Calculated properties

## PtIn2 in Fm-3m
r2SCAN results
remark: without LO-TO splitting
highest phonon wavenumber at q = 0 (without LO–TO splitting): 137 cm-1

## Dy1 Li1 Se2 in R3̄m
r2SCAN results
remark: without LO-TO splitting
highest phonon wavenumber at q = 0 (without LO–TO splitting): 249 cm-1

## ordered In₀.₅Ga₀.₅F₂ in C2/c
r2SCAN results
remark: has imaginary modes; without LO-TO splitting
highest phonon wavenumber at q = 0 (without LO–TO splitting): 553 cm-1

## t-Na₃PS₄
r2SCAN results
remark: without LO-TO splitting
highest phonon wavenumber at q = 0 (without LO–TO splitting): 560 cm-1
lab value: highest zone-centre phonon 570 cm⁻¹ (powder, 100 K, Raman)

## Co2 Cu3 Ni3 in Pm
EAM (force field) results
remark: without LO-TO splitting
highest phonon wavenumber at q = 0 (without LO–TO splitting): 306 cm-1

## Ti2Bi in I4/mmm
r2SCAN results
remark: without LO-TO splitting
highest phonon wavenumber at q = 0 (without LO–TO splitting): 270 cm-1

## Ba3 Mo1 O6 in C2/m
r2SCAN results
remark: without LO-TO splitting
highest phonon wavenumber at q = 0 (without LO–TO splitting): 759 cm-1

## Td-WTe₂
r2SCAN+D4 results
remark: without LO-TO splitting
highest phonon wavenumber at q = 0 (without LO–TO splitting): 240 cm-1